DFT results

tetragonal CdO<sub>4</sub>S (I4<sub>1</sub>/amd, tetragonal) by DFT-HSE06 → theoretical energy gap 5.44 eV
monoclinic O<sub>3</sub>SnZn (P2/c, monoclinic), -1% biaxial strain in the (001) plane by HSEsol → theoretical energy gap 0.80 eV [experiment: unstrained O3SnZn (R-3): optical gap 3.7 eV (at an unstated temperature, by optical absorption)]
Nowotny–Juza LiNZn, at 10 GPa by GW (G₀W₀@PBEsol) → theoretical energy gap 1.98 eV [experiment: LiNZn (F-43m) at ambient pressure: band gap 1.91 eV (at an unstated temperature)]
tetragonal ClKO<sub>4</sub> (P4<sub>1</sub>2<sub>1</sub>2, tetragonal) by DD-r2SCANH → theoretical energy gap 11.02 eV [experiment: ClKO4 (Pnma): band gap 6.0 eV (approximate value)]
PbHgI4 (P1) by DFT-HSE06 → theoretical energy gap 2.09 eV
cubic Cl<sub>3</sub>CsTl (Fm-3m, cubic) by DFT-HSE06 → theoretical energy gap 1.50 eV [experiment: Cl3CsTl (perovskite): optical gap 2.5 eV (approximate)]
TiTaSi2 (R-3m), (11-20) surface, 7.2 Å film by DFT (LDA) → theoretical energy gap 0.00 eV
RbV2HS2 (P4/mmm) by DFT-HSE06 → theoretical energy gap 1.70 eV
Li4PbSe2I2 (P4/mmm) by HSE06@PBE → theoretical energy gap 1.42 eV
tetragonal AlF<sub>5</sub>Sr (I4/m, tetragonal) by DFT-HSE06 → theoretical energy gap 9.45 eV
tetragonal Ge<sub>2</sub>O<sub>6</sub>Pt (P4<sub>2</sub>/mnm, tetragonal) by GW (G₀W₀@r2SCAN) → theoretical energy gap 3.60 eV
tetragonal La<sub>2</sub>MoO<sub>6</sub> (I-42m, tetragonal) by DFT-HSE06 → theoretical energy gap 5.00 eV [experiment: band gap 3.65 eV (powder, absorption edge from reflection spectrum)]